Computed values

Task: estimate the PBEsol+DMFT result for V5Ge3 (P63/mcm) (-3% biaxial strain in the (0001) plane).
Answer: γel 32.224 mJ/(mol K²)

Q: What does PBEsol+DMFT give for Co4Ag3 (R-3m) (+1.5% uniaxial strain along [11-20])?
A: The γel is 117.39 mJ/(mol K²).

Q: What does PBEsol+DMFT give for Ti7Te (Fm-3m)?
A: The γel is 33.520 mJ/(mol K²).

Q: What does PBEsol+DMFT give for TiMn2Ga (P4/mmm)?
A: The γel is 66.92 mJ/(mol K²).

Q: What does PBEsol+DMFT give for Ca2RuCuZn6 (C2/m)?
A: The γel is 13.01 mJ/(mol K²).

Q: What does PBEsol+DMFT give for Ca2RhAl (R3m)?
A: The γel is 6.512 mJ/(mol K²).

Task: estimate the PBEsol+DMFT result for Co2InGe2 (C2/m).
Answer: γel 5.555 mJ/(mol K²)

Task: estimate the PBEsol+DMFT result for RuCo8 (I4/mmm) (cell parameters taken from RuIr8).
Answer: γel 618.39 mJ/(mol K²)

Q: What does PBEsol+DMFT give for Cr3FeCo4 (I4/mmm) (+3% isotropic strain within the (001) plane)?
A: The γel is 49.824 mJ/(mol K²).

Q: What does PBEsol+DMFT give for ZrNbCGe (P-3m1)?
A: The γel is 3.568 mJ/(mol K²).

Q: What does PBEsol+DMFT give for Ni3S2 (Cmcm)?
A: The γel is 12.840 mJ/(mol K²).
Measurements on Ni3S2 (R32) find a Sommerfeld coefficient of 8.1 mJ/(mol K²) (at low temperatures, by heat-pulse calorimetry).

Task: estimate the PBEsol+DMFT result for ordered Zr0.25Ti0.75Te2 (R-3m) (-1% [1-100] uniaxial strain).
Answer: γel 2.331 mJ/(mol K²)